First-principles data

Task: estimate the r²SCAN result for orthorhombic Sc4Bi3Te [Cmmm].
Answer: formation energy -0.96 eV/atom

Task: estimate the r²SCAN result for rhombohedral Mn4Cu3Sn [R-3m].
Answer: formation energy 0.06 eV/atom

Experimentally, Pd2In (Pnma) has a formation enthalpy of -181.2 kJ/mol, or -0.6261 eV/atom (powder, 320 K, liquid-tin solution calorimetry).
Q: What does optPBE-vdW give for orthorhombic Pd2In [Pnma] (remark: doubtful: it includes the strain energy of another functional's geometry)?
A: The formation energy is -0.47 eV/atom.

Task: estimate the r²SCAN result for MgZn3S2Se2 [Fmm2].
Answer: formation energy -1.06 eV/atom